Within PET-OMAD-S (machine-learned potential), L12 TaRh3 [Pm-3m] (-1.2% uniaxial strain along [110]) (remark: without LO-TO splitting) is found to have a top zone-centre optical mode of 236 cm⁻¹. CO<sub>2</sub> (carbon dioxide) [Pa-3, #205] was studied in SevenNet-l3i5+D3(BJ) (machine-learned potential) (remark: without LO-TO splitting), where its top zone-centre optical mode equals 2353 cm⁻¹. Measurements on CO2 (alpha-CO2 (cubic), Pa-3) find a highest zone-centre phonon of 2344 cm⁻¹ (film, 65 K, infrared transmission spectroscopy). CdHg3ZnS5 [R3m] was studied in DFT (r2SCAN) (remark: without LO-TO splitting), where its top zone-centre optical mode equals 320 cm⁻¹. Within r2SCAN+D3(BJ), Pt<sub>3</sub>SSe<sub>2</sub>Te<sub>3</sub> [P3m1, #156] (remark: without LO-TO splitting) is found to have a top zone-centre optical mode of 281 cm⁻¹.